DFT results

compound	symmetry	case	method	remark	top zone-centre optical mode [1/cm]	observed
coloradoite (HgTe)	-	-	PET-MAD, harmonic, on a structure that the potential relaxed and DFT didn't	without LO-TO splitting	98	HgTe (zinc blende, F-43m): highest zone-centre phonon 116 cm⁻¹ (film, 1.5 K, resonant Raman scattering)
ZrPd3Si2	No. 191	-	HSE	without LO-TO splitting	408	-
NaAsF6	Fm-3m	-	r²SCAN	has imaginary modes; without LO-TO splitting	694	-
ScPdAs	No. 216	-	WC	without LO-TO splitting	235	-
NbNi2In	No. 225	-	PET-OMat-S (machine-learned potential)	without LO-TO splitting	190	-
CaZr2Pd2	No. 139	-	PET-OMAD-S (machine-learned potential)	without LO-TO splitting	234	-
CoMnAlO4	No. 91	-	r2SCAN+U	without LO-TO splitting	714	-
CdP2	No. 33	-	r²SCAN	without LO-TO splitting	464	CdP2 (P43212): highest zone-centre phonon 465.7 cm⁻¹ (single crystal, infrared reflectance)
Zn2Ge3O8	No. 12	-	MACE-MPA-0 (machine-learned potential)	without LO-TO splitting	693	-
Y3CuZrS7	P63mc	-	PET-MAD-S 1.6 (machine-learned potential)	without LO-TO splitting	396	-
SmMgPO	No. 166	-	MACE-MPA-0 (machine-learned potential)	without LO-TO splitting	452	-
Ba2TiSeS3	Immm	-	r2SCAN+rVV10	has imaginary modes; without LO-TO splitting	301	-
HfIrCu	No. 63	biaxial ε_∥ = +1.6%, (010) plane	r²SCAN	without LO-TO splitting	215	-
Sr8AgN4	No. 166	-	PET-OMAD-S (machine-learned potential)	without LO-TO splitting	383	-
PdSe6Br2	No. 2	-	r2SCAN+rVV10	without LO-TO splitting	275	-
2-MnP4	-	biaxial ε_∥ = -1%, (010) plane	HSE	without LO-TO splitting	573	-
CdGa4Sb4Te	No. 160	-	PET-OMAD-S (machine-learned potential)	without LO-TO splitting	213	-
Ga3AlPBi3	No. 38	-	HSE	without LO-TO splitting	330	-
TlPbGaBr6	No. 143	-	r²SCAN	without LO-TO splitting	185	-
RbAlSi	No. 194	-	PET-OMat-S+D3(BJ) (machine-learned potential)	without LO-TO splitting	435	-
C12H14Ru	P212121	-	rVV10	without LO-TO splitting	3116	-
Sr4Te2SeS	No. 10	-	r2SCAN+rVV10	without LO-TO splitting	185	-
InAlO3	No. 161	biaxial ε_∥ = -0.5%, (0001) plane	GGA-PBEsol	without LO-TO splitting	682	-
AgC4N3	No. 46	-	r2SCAN+rVV10	without LO-TO splitting	2299	-
VPd3Se4	P-43m	-	PET-OMat-S (machine-learned potential)	without LO-TO splitting	324	-
Ta3NbMo2	No. 123	-	MACE-MPA-0 (machine-learned potential)	without LO-TO splitting	215	-
Cu4P3Se4	No. 2	-	r²SCAN	without LO-TO splitting	503	-
Cd3Se2Te	P3m1	-	optPBE-vdW	without LO-TO splitting	178	-
TiAu8	No. 139	-	EAM (force field)	without LO-TO splitting	190	-
RbMg4As3	P4/mmm	-	PET-OMAD-S+D3(BJ) (machine-learned potential)	without LO-TO splitting	317	-
Mg3BeSeTe3	No. 25	-	r²SCAN	without LO-TO splitting	429	-
spodiosite-type Ca2CrO4Cl	-	-	r2SCAN+U	without LO-TO splitting	892	-